Simulation summary

1. hexagonal close-packed Lu, at 1 GPa: PET-OMAD-S (machine-learned potential) lowest optical phonon at the zone centre (negative if imaginary) 66.45 cm⁻¹, mean linear thermal expansion coefficient at 300 K 9.135 10⁻⁶/K, mean Grüneisen parameter at 300 K 0.910, heat capacity at constant pressure at 300 K 24.76 J/(mol K), entropy at 298.15 K 48.80 J/(mol K); vs experiment: Lu (hcp, P63/mmc) at ambient pressure: linear thermal expansion coefficient = 9.9 10⁻⁶/K (298 K), Grüneisen parameter = 1.15, standard entropy = 50.96 J/(mol K) (298.15 K); Lu (hexagonal, P63/mmc) at ambient pressure: heat capacity = 27.1 J/(mol K) (298 K)
2. gamma-TiAl (space group P4/mmm), at 2 GPa: DFT (PBEsol) lowest optical phonon at the zone centre (negative if imaginary) 277.9 cm⁻¹, mean linear thermal expansion coefficient at 300 K 8.561 10⁻⁶/K, mean Grüneisen parameter at 300 K 1.357, heat capacity at constant pressure at 300 K 45.80 J/(mol K), entropy at 298.15 K 47.26 J/(mol K); vs experiment: TiAl (δ) at ambient pressure: standard entropy = 52.3 J/(mol K) (298 K); TiAl (L1_0, P4/mmm) at ambient pressure: linear thermal expansion coefficient = 11 10⁻⁶/K
3. L12 Pt3Sn, at 3 GPa: PET-OMAD-S (machine-learned potential) lowest optical phonon at the zone centre (negative if imaginary) 94.96 cm⁻¹, mean linear thermal expansion coefficient at 300 K 11.08 10⁻⁶/K, mean Grüneisen parameter at 300 K 2.805, heat capacity at constant pressure at 300 K 99.76 J/(mol K), entropy at 298.15 K 168.80 J/(mol K)
4. hexagonal Li3Sb (space group P63/mmc): PET-OMAD-S (machine-learned potential) lowest optical phonon at the zone centre (negative if imaginary) 51.83 cm⁻¹, mean linear thermal expansion coefficient at 300 K 32.65 10⁻⁶/K, thermal expansion coefficient across the c axis at 300 K -15.05 10⁻⁶/K, thermal expansion coefficient along the c axis at 300 K 128 10⁻⁶/K, mean Grüneisen parameter at 300 K 1.468, heat capacity at constant pressure at 300 K 91.72 J/(mol K)
5. Li2AuGa (space group F-43m): DFT (PBEsol) lowest optical phonon at the zone centre (negative if imaginary) 134.1 cm⁻¹, mean linear thermal expansion coefficient at 300 K 21.17 10⁻⁶/K, mean Grüneisen parameter at 300 K 1.731, heat capacity at constant pressure at 300 K 92.56 J/(mol K), entropy at 298.15 K 124.40 J/(mol K)
6. antiperovskite Ca3NBi: PET-OMAD-S (machine-learned potential) lowest optical phonon at the zone centre (negative if imaginary) 100.3 cm⁻¹, mean linear thermal expansion coefficient at 300 K 15.43 10⁻⁶/K, mean Grüneisen parameter at 300 K 1.598, heat capacity at constant pressure at 300 K 116.65 J/(mol K), entropy at 298.15 K 161.00 J/(mol K)
7. Sc2YN3 (space group I4/mmm): DFT (PBEsol) lowest optical phonon at the zone centre (negative if imaginary) 65.14 cm⁻¹, mean linear thermal expansion coefficient at 300 K 9.531 10⁻⁶/K, mean Grüneisen parameter at 300 K 2.038, heat capacity at constant pressure at 300 K 121.56 J/(mol K), entropy at 298.15 K 111.66 J/(mol K)
8. tetragonal PbTiO3, at 20 GPa: PET-OMAD-S (machine-learned potential) lowest optical phonon at the zone centre (negative if imaginary) 28.53 cm⁻¹, mean linear thermal expansion coefficient at 300 K 3.846 10⁻⁶/K, mean Grüneisen parameter at 300 K 0.973, heat capacity at constant pressure at 300 K 99.80 J/(mol K), entropy at 298.15 K 120.70 J/(mol K); vs experiment: PbTiO3 (P4mm) at ambient pressure: heat capacity = 104.4 J/(mol K) (298 K); PbTiO3 (macedonite, P4mm) at ambient pressure: standard entropy = 111.9 J/(mol K) (298.15 K); PbTiO3 (perovskite, P4mm) at ambient pressure: linear thermal expansion coefficient = -6 10⁻⁶/K (ceramic)
9. NiCuAl (space group Imm2): DFT (PBEsol) lowest optical phonon at the zone centre (negative if imaginary) 181.9 cm⁻¹, mean linear thermal expansion coefficient at 300 K 12.76 10⁻⁶/K, mean Grüneisen parameter at 300 K 1.941, heat capacity at constant pressure at 300 K 70.56 J/(mol K), entropy at 298.15 K 85.44 J/(mol K)
10. chalcopyrite AgGaSe2: DFT (PBEsol) lowest optical phonon at the zone centre (negative if imaginary) 25.42 cm⁻¹, mean linear thermal expansion coefficient at 300 K 4.875 10⁻⁶/K, mean Grüneisen parameter at 300 K 0.543, heat capacity at constant pressure at 300 K 95.44 J/(mol K), entropy at 298.15 K 162.92 J/(mol K); vs experiment: linear thermal expansion coefficient = 6.5 10⁻⁶/K (chalcopyrite, 301 K, average over axes, X-ray powder diffraction), standard entropy = 159.6 J/(mol K) (298 K, EMF)
11. AuAg2In (space group P-3m1): DFT (PBEsol) lowest optical phonon at the zone centre (negative if imaginary) 49.04 cm⁻¹, mean linear thermal expansion coefficient at 300 K 21.71 10⁻⁶/K, thermal expansion coefficient across the c axis at 300 K 26.40 10⁻⁶/K, thermal expansion coefficient along the c axis at 300 K 12.34 10⁻⁶/K, mean Grüneisen parameter at 300 K 2.970, heat capacity at constant pressure at 300 K 104.44 J/(mol K)
12. ordered Cd0.5Mg0.5S (space group P3m1): DFT (PBEsol) lowest optical phonon at the zone centre (negative if imaginary) 59.72 cm⁻¹, mean linear thermal expansion coefficient at 300 K 3.592 10⁻⁶/K, thermal expansion coefficient across the c axis at 300 K 4.475 10⁻⁶/K, thermal expansion coefficient along the c axis at 300 K 1.825 10⁻⁶/K, mean Grüneisen parameter at 300 K 0.405, heat capacity at constant pressure at 300 K 45.20 J/(mol K)
13. GaInAs2 (space group R-3m): DFT (PBEsol) lowest optical phonon at the zone centre (negative if imaginary) 77.06 cm⁻¹, mean linear thermal expansion coefficient at 300 K 19.45 10⁻⁶/K, mean Grüneisen parameter at 300 K 2.238, heat capacity at constant pressure at 300 K 102.72 J/(mol K), entropy at 298.15 K 174.28 J/(mol K)
14. ordered Cd0.5Zn0.5S (space group P-4m2): DFT (PBEsol) lowest optical phonon at the zone centre (negative if imaginary) 61.83 cm⁻¹, mean linear thermal expansion coefficient at 300 K 5.381 10⁻⁶/K, mean Grüneisen parameter at 300 K 0.647, heat capacity at constant pressure at 300 K 45.84 J/(mol K), entropy at 298.15 K 65.92 J/(mol K)
15. ordered Cd0.5Mg0.5Se (space group R3m): PET-OMAD-S (machine-learned potential) lowest optical phonon at the zone centre (negative if imaginary) 38.24 cm⁻¹, mean linear thermal expansion coefficient at 300 K 4.800 10⁻⁶/K, mean Grüneisen parameter at 300 K 0.490, heat capacity at constant pressure at 300 K 47.30 J/(mol K), entropy at 298.15 K 77.26 J/(mol K)
16. beta-cristobalite-type GeO2 (space group I-42d): DFT (PBEsol) lowest optical phonon at the zone centre (negative if imaginary) 140.3 cm⁻¹, heat capacity at constant pressure at 300 K 53.40 J/(mol K), entropy at 298.15 K 59.22 J/(mol K); vs experiment: GeO2 (hexagonal, P3121): heat capacity = 52.1 J/(mol K); GeO2 (tetragonal, P42/mnm): standard entropy = 9.5 cal/(mol K) (298 K)
17. ferroelectric LiTaO3: DFT (PBEsol) lowest optical phonon at the zone centre (negative if imaginary) 140.4 cm⁻¹, mean linear thermal expansion coefficient at 300 K 11.04 10⁻⁶/K, mean Grüneisen parameter at 300 K 1.434, heat capacity at constant pressure at 300 K 96.40 J/(mol K), entropy at 298.15 K 91.80 J/(mol K); vs experiment: linear thermal expansion coefficient = 4.2 10⁻⁶/K (single crystal, along c, 300 K, congruent composition), heat capacity = 102 J/(mol K) (single crystal), standard entropy = 90 J/(mol K) (hexagonal, 298 K)
18. NiCu2Ag (space group P4/mmm): DFT (PBEsol) lowest optical phonon at the zone centre (negative if imaginary) 133.2 cm⁻¹, mean linear thermal expansion coefficient at 300 K 13.99 10⁻⁶/K, mean Grüneisen parameter at 300 K 2.146, heat capacity at constant pressure at 300 K 98.44 J/(mol K), entropy at 298.15 K 134.20 J/(mol K)
19. 2H-SiC (space group P63mc), at 6 GPa: PET-OMAD-S (machine-learned potential) lowest optical phonon at the zone centre (negative if imaginary) 255.1 cm⁻¹, mean linear thermal expansion coefficient at 300 K 1.849 10⁻⁶/K, thermal expansion coefficient across the c axis at 300 K 0.931 10⁻⁶/K, thermal expansion coefficient along the c axis at 300 K 3.685 10⁻⁶/K, mean Grüneisen parameter at 300 K 0.606, heat capacity at constant pressure at 300 K 26.58 J/(mol K); vs experiment: SiC (6H, P63mc) at ambient pressure: linear thermal expansion coefficient = 4.2 10⁻⁶/K (in the basal plane), linear thermal expansion coefficient = 4.7 10⁻⁶/K (along c); SiC (phase not stated) at ambient pressure: linear thermal expansion coefficient = 4.3 10⁻⁶/K (engineering ceramic), Grüneisen parameter = 0.76 (high-temperature value, thermal expansion), heat capacity = 6.37 cal/(mol K) (298 K)
20. cubic Mg2Ge: DFT (PBEsol) lowest optical phonon at the zone centre (negative if imaginary) 217.4 cm⁻¹, mean linear thermal expansion coefficient at 300 K 15.39 10⁻⁶/K, mean Grüneisen parameter at 300 K 1.373, heat capacity at constant pressure at 300 K 70.65 J/(mol K), entropy at 298.15 K 88.83 J/(mol K); vs experiment: linear thermal expansion coefficient = 15 10⁻⁶/K (300 K), Grüneisen parameter = 1.38 (high-temperature value, thermal expansion), heat capacity = 69.62 J/(mol K) (300 K), standard entropy = 20.67 cal/(mol K) (298 K)
21. HfZr2C3 (space group I4/mmm): DFT (PBEsol) lowest optical phonon at the zone centre (negative if imaginary) 152.1 cm⁻¹, mean linear thermal expansion coefficient at 300 K 5.346 10⁻⁶/K, mean Grüneisen parameter at 300 K 1.556, heat capacity at constant pressure at 300 K 114.18 J/(mol K), entropy at 298.15 K 107.40 J/(mol K)
22. antifluorite Li2S (space group Fm-3m): DFT (PBEsol) lowest optical phonon at the zone centre (negative if imaginary) 337.9 cm⁻¹, mean linear thermal expansion coefficient at 300 K 21.91 10⁻⁶/K, mean Grüneisen parameter at 300 K 1.221, heat capacity at constant pressure at 300 K 63.81 J/(mol K), entropy at 298.15 K 58.95 J/(mol K); vs experiment: standard entropy = 61 J/(mol K) (298 K)
23. pyrite FeS2, at 15 GPa: DFT (PBEsol) lowest optical phonon at the zone centre (negative if imaginary) 238.2 cm⁻¹, mean linear thermal expansion coefficient at 300 K 4.854 10⁻⁶/K, mean Grüneisen parameter at 300 K 1.358, heat capacity at constant pressure at 300 K 57.69 J/(mol K), entropy at 298.15 K 43.92 J/(mol K); vs experiment: FeS2 (Pa-3) at ambient pressure: Grüneisen parameter = 1.5 (at normal volume (V/V0 = 1)); FeS2 (pyrite, Pa-3) at ambient pressure: linear thermal expansion coefficient = 9.25 10⁻⁶/K, heat capacity = 61.9 J/(mol K) (298 K), standard entropy = 52.9 J/(mol K) (298 K)
24. fluorite CdF2: DFT (PBEsol) lowest optical phonon at the zone centre (negative if imaginary) 217.9 cm⁻¹, entropy at 298.15 K 84.24 J/(mol K); vs experiment: standard entropy = 77.4 J/(mol K) (single crystal, 298 K)
25. ordered Zr0.5Hf0.5O2 (space group I41/a): DFT (PBEsol) lowest optical phonon at the zone centre (negative if imaginary) 85.74 cm⁻¹, mean linear thermal expansion coefficient at 300 K 10.70 10⁻⁶/K, thermal expansion coefficient across the c axis at 300 K 8.958 10⁻⁶/K, thermal expansion coefficient along the c axis at 300 K 14.18 10⁻⁶/K, mean Grüneisen parameter at 300 K 2.151, heat capacity at constant pressure at 300 K 58.02 J/(mol K)
26. AlB2-type ZrB2: DFT (PBEsol) lowest optical phonon at the zone centre (negative if imaginary) 461.9 cm⁻¹, mean linear thermal expansion coefficient at 300 K 4.673 10⁻⁶/K, thermal expansion coefficient across the c axis at 300 K 4.154 10⁻⁶/K, thermal expansion coefficient along the c axis at 300 K 5.710 10⁻⁶/K, mean Grüneisen parameter at 300 K 1.334, heat capacity at constant pressure at 300 K 48.21 J/(mol K); vs experiment: linear thermal expansion coefficient = 5.9 10⁻⁶/K (300 to 1300 K), linear thermal expansion coefficient = 6.8 10⁻⁶/K (hexagonal, in the basal plane, 298 to 1273 K), linear thermal expansion coefficient = 6.78 10⁻⁶/K (polycrystal, along c, 298 to 1023 K, high-temperature X-ray diffraction), heat capacity = 48.37 J/(mol K) (AlB2 type, 298 K)
27. cubic SrF2 (space group Fm-3m): DFT-LDA lowest optical phonon at the zone centre (negative if imaginary) 236.6 cm⁻¹, mean linear thermal expansion coefficient at 300 K 15.39 10⁻⁶/K, mean Grüneisen parameter at 300 K 1.609, heat capacity at constant pressure at 300 K 68.67 J/(mol K), entropy at 298.15 K 78.06 J/(mol K); vs experiment: linear thermal expansion coefficient = 17.6 10⁻⁶/K, Grüneisen parameter = 1.62 (CaF2 structure, thermodynamic), heat capacity = 69.99 J/(mol K) (298.15 K, evaluated compilation), standard entropy = 82 J/(mol K) (cubic)
28. ordered In0.5Ga0.5N (space group R3m): DFT (PBEsol) lowest optical phonon at the zone centre (negative if imaginary) 102.5 cm⁻¹, mean linear thermal expansion coefficient at 300 K 4.346 10⁻⁶/K, thermal expansion coefficient across the c axis at 300 K 4.952 10⁻⁶/K, thermal expansion coefficient along the c axis at 300 K 3.132 10⁻⁶/K, mean Grüneisen parameter at 300 K 0.863, heat capacity at constant pressure at 300 K 37.78 J/(mol K)
29. tetragonal BaMoO4: DFT (PBEsol) lowest optical phonon at the zone centre (negative if imaginary) 74.27 cm⁻¹, mean linear thermal expansion coefficient at 300 K 12.44 10⁻⁶/K, mean Grüneisen parameter at 300 K 1.194, heat capacity at constant pressure at 300 K 118.20 J/(mol K), entropy at 298.15 K 151.02 J/(mol K); vs experiment: linear thermal expansion coefficient = 8.53 10⁻⁶/K (powder, 298 to 1273 K, high-temperature X-ray diffraction), heat capacity = 114.7 J/(mol K) (298 K), standard entropy = 160.4 J/(mol K) (scheelite, tetragonal, powder, 298 K, integration of relaxation calorimetry data)
30. CuSe2 (space group Pa-3): DFT (PBEsol) lowest optical phonon at the zone centre (negative if imaginary) 78.18 cm⁻¹, mean linear thermal expansion coefficient at 300 K 14.43 10⁻⁶/K, mean Grüneisen parameter at 300 K 1.560, heat capacity at constant pressure at 300 K 74.70 J/(mol K), entropy at 298.15 K 116.13 J/(mol K)
31. Zr2TaC2N (space group P-3m1): PET-OMAD-S (machine-learned potential) lowest optical phonon at the zone centre (negative if imaginary) 142.3 cm⁻¹, mean linear thermal expansion coefficient at 300 K 5.556 10⁻⁶/K, thermal expansion coefficient across the c axis at 300 K 6.120 10⁻⁶/K, thermal expansion coefficient along the c axis at 300 K 4.428 10⁻⁶/K, mean Grüneisen parameter at 300 K 1.590, heat capacity at constant pressure at 300 K 113.28 J/(mol K)
32. AuCu3-type ScIn3 (space group Pm-3m): DFT (PBEsol) lowest optical phonon at the zone centre (negative if imaginary) 90.17 cm⁻¹, mean linear thermal expansion coefficient at 300 K 19.09 10⁻⁶/K, mean Grüneisen parameter at 300 K 2.030, heat capacity at constant pressure at 300 K 101.72 J/(mol K), entropy at 298.15 K 170.08 J/(mol K)